Simulation summary

r2SCAN+SOC run on Ca2PdAu (Fm-3m), (110) surface, 7.5 Å film (remark: doubtful) finished: density of states within about 0.2 eV of the Fermi level = 0.446 states/eV per atom
r²SCAN run on Bi3MnS6 (P21/m) finished: mean Bader basin volume (Bi) = 23.8 Å³, mean Bader basin volume (Mn) = 10.6 Å³, mean Bader basin volume (S) = 27.4 Å³
r2SCAN+rVV10 run on bismuth vanadium telluride Bi4VTe7 (P-3m1) finished: elastic constant (C11) = 75.2 GPa, elastic constant (C12) = 20.8 GPa, elastic constant (C13) = 19.4 GPa, elastic constant (C33) = 35.3 GPa, elastic constant (C44) = 20.0 GPa, elastic constant (C14) = 9.6 GPa
r²SCAN run on CuAuTe2Se2 (P2/c) finished: field gradient Vzz (Cu) = -1.25 ×10²¹ V/m², field gradient's asymmetry (Cu) = 0.58, quadrupole coupling size (Cu) = 6.67 MHz, highest NQR line (Cu) = 3.52 MHz, field gradient Vzz (Te) = 60.1 ×10²¹ V/m², field gradient's asymmetry (Te) = 0.93
r2SCAN+rVV10 run on Fddd TiSi2(111) on P4/nmm SnO(001) finished: shortest distance across = 2.88 Å, interface dipole = 0.607 eV
r²SCAN run on CrB-type YCo, elements: metals finished: energy of the cheapest swap of two unlike atoms = 3.13 eV
LDA run on intermetallic Ir2Au (I4/mmm), with the lattice vectors of Ir2Pt finished: density of states within about 0.2 eV of the Fermi level = 0.995 states/eV per atom, mean Fermi velocity = 4.331 10⁵ m/s
r²SCAN run on barium lanthanum germanide BaLaGe6 (P-6m2) finished: density = 6.23 g/cm³, cohesive energy = 4.06 eV/atom, states at Fermi level = 0.421 per eV per atom
r²SCAN run on intermetallic Hf4PdAl (I422) finished: interband ε2 (3 eV) = 13, interband ε2 (5 eV) = 6.6
r²SCAN run on gold iridium fluoride AuIrF6 (P-1) finished: volume = 14.2 Å³ per atom
r2SCAN+rVV10 run on glassy antimony-tellurium (17 at.% Sb and 83 at.% Te) (remark: a learned potential made the glass; this method failed its lab check; its conductivities tend to be low) finished: Allen-Feldman thermal conductivity (600 K) = 0.154 W/(m K)
r2SCAN+rVV10 run on P4/nmm ZrSiS(001) on Pnma TlF3(010) finished: shortest distance across = 2.09 Å, interface dipole = -2.28 eV
r²SCAN run on ZnIn5 (Cmmm) finished: density of states within about 0.2 eV of the Fermi level = 0.393 states/eV per atom
r²SCAN run on intermetallic Y5RhAu4 (P4/mmm) finished: bulk modulus = 99 GPa
GGA-PBEsol run on GaAl3SbAs3 (R3m) finished: lowest optical phonon at the zone centre (negative if imaginary) = 43.42 cm⁻¹
HSE run on CuLaOTe (P4/nmm), with the lattice vectors of CuInOTe finished: calculated band gap = 1.96 eV [expt.: unstrained CuLaOTe (P4/nmm): band gap 2.4 eV (powder, optical measurement)]